Computed values

crystal; symmetry; observed; functional; result
V₂MoO₈; Cmm2; -; DFT-HSE06; calculated minimum direct band gap 2.62 eV
ZnBe₂Br₆; Pmm2; -; DFT-HSE06; calculated minimum direct band gap 4.74 eV
Rb₃Ag₃Sb₂; R3̄m; -; DFT-HSE06; "calculated minimum direct band gap 1.89 eV; density ρ 4.88 g/cm³; E_hull (compound itself excluded from the hull) -55 meV atom⁻¹"
Mn₂F₅; P2₁; -; r²SCAN+U; calculated minimum direct band gap 1.29 eV
TlAu₃S₂; P3̄m1; -; DFT-HSE06; calculated minimum direct band gap 1.76 eV
CdPt₃O₆; Cmmm; -; DFT-HSE06; "calculated minimum direct band gap 1.24 eV; density ρ 11.39 g/cm³"
K₃P₇S₁₉; P1; -; DFT-HSE06; calculated minimum direct band gap 2.77 eV
BeWN₂; P6₃mc; -; DFT-r2SCAN; calculated minimum direct band gap 1.48 eV
SiTeS; R-3; -; DFT-HSE06; calculated minimum direct band gap 2.96 eV
bismuth tantalate; C2/c; "BiTaO4 (phase not stated): density = 9.149 g/cm³ (from XRD lattice parameters); BiTaO4 (P-1): band gap = 3.06 eV (powder, UV-vis diffuse reflectance)"; DFT-HSE06; "calculated minimum direct band gap 4.45 eV; density ρ 9.53 g/cm³; E_hull (compound itself excluded from the hull) 47 meV atom⁻¹"
Y₂CF₂; P3̄m1; -; DFT-HSE06; calculated minimum direct band gap 2.14 eV
BeZn₂P₂; I4̄2d; -; DFT-HSE06; "calculated minimum direct band gap 1.60 eV; density ρ 3.98 g/cm³; E_hull (compound itself excluded from the hull) 67 meV atom⁻¹"